Simulation summary

Crystal; Symmetry; Case; Method; Result; lab value
YCoC; P4/mmm; -; r2SCAN; "interband ε2 (0.5 eV) 25; interband ε2 (0.75 eV) 18; interband ε2 (1 eV) 18; interband ε2 (1.25 eV) 25; interband ε2 (1.5 eV) 30; interband ε2 (2 eV) 15"; -
Cu21Mn3Si3O32P5; P3; -; r2SCAN; "largest atomic moment 3.98 μB; magnetisation 0.00 T; lead of parallel spins over the best other order -2 meV per magnetic atom"; -
TiS; P6_3/mmc; -; r2SCAN; volume 14.8 Å³ per atom; volume 15.18 Å³/atom (diffraction)
Ca2BaS3; P-3m1; hole carriers; HSE06 + spin-orbit coupling; highest power factor over relaxation time (900 K) 40 ×10¹⁰ W/(m K² s); -
gamma-V2Cu2O7 (001) surface; -; Cu termination above O; r2SCAN; surface energy 0.72 J/m²; -
B1 magnesium oxide (100) grown on cubic silicon(100), coincidence cell 2; -; -; r2SCAN+rVV10; "shortest distance across 1.74 Å; interface dipole -1.80 eV"; -
HgAgSbSe2; P2_1/m; -; r2SCAN+rVV10; "energy above hull 128 meV/atom; cohesive energy 2.49 eV/atom; density 6.87 g/cm³; formation energy with spin-orbit coupling -0.059 eV/atom"; -
K3Y2ScS6; C2/m; -; r2SCAN+rVV10; "energy above hull 8 meV/atom; cohesive energy 4.99 eV/atom; density 3.00 g/cm³"; -
ScYSb (101) surface; P4/nmm; Sb termination above Sc; r2SCAN; tensile surface stress averaged over directions 1.1 N/m; -
Ru5FeHf6; Immm; -; r2SCAN; volume 16.7 Å³ per atom; -
SnCoSi; F-43m; -; r2SCAN; "width of the hyperbolic range of photon energy 0.00 eV; chroma C* 9; lightness L* 71.8; redness a* -7; yellowness b* -6; least plasma energy over polarisations 5.82 eV"; -
GaScLa2O6; C2/m; -; r2SCAN; electron effective mass 1.02 electron masses; -
PtCa2SrBa; P2/m; La replacing Ca, on 1 of 12 sublattice sites; HSE06; density of states within about 0.4 eV of the Fermi level 0.672 states/eV per atom; -
Al5Mo; P6_322; conduction electrons; HSE06 + spin-orbit coupling; Seebeck coefficient at 600 K (doping 1e+21 per cm³) 4 μV/K; -
β-cristobalite SiO2; I-42d; +3% uniaxial deformation along [100], cell otherwise fixed; HSE06+BSE; "binding energy of the lowest direct exciton 1.318 eV; refractive index at 589 nm with excitons 1.511"; "unstrained SiO2 (quartz, P3121): refractive index 1.544 (at 589 nm, birefringent); unstrained SiO2 (α-quartz, P3121): exciton binding energy 0.6 eV (single crystal, approximate, absorption edge minus first exciton peak)"
Au9VNb2; P-3m1; -; r2SCAN; "lattice constant a 5.857 Å; density 15.64 g/cm³; mean distance to the nearest neighbour 2.912 Å"; -
La5Zr3N8; R-3m; -; r2SCAN; "shear modulus 100 GPa; Young's modulus 252 GPa; Poisson ratio 0.26; density 7.21 g/cm³; hydrostatic bulk modulus 171 GPa; universal anisotropy index 0.03"; -
NaNiC2O6; R-3; -; r2SCAN+U; "absorption of a small sphere in water (400 to 700 nm) 7.2 μm²/μm³; absorption of a small sphere in water (700 to 1350 nm) 10 μm²/μm³"; -
tau-boride Ni21Zr2B6; -; -; r2SCAN; highest phonon energy 70 meV; -
Cs2AgInCl6 double perovskite; Fm-3m; -; r2SCAN; volume 29.2 Å³ per atom; volume 28.68 Å³/atom (213 K, diffraction)
Sc2SeSF2; P4mm; 1 + 1 superlattice; optB86b-vdW; electron effective mass 0.49 electron masses; -
β-Si3N4; P6_3/m; B replacing Si neighboring Ge replacing Si; HSE06; "net spin moment (charge 0) 1 μB; net spin moment (charge -1) 0 μB"; -
CuYSrS3; Cmcm; -; r2SCAN; calculated least direct gap 1.72 eV; -
GaPdRuSc (110) surface; F-43m; GaPdRuSc termination above GaPdRuSc; r2SCAN; tensile surface stress averaged over directions 2.7 N/m; -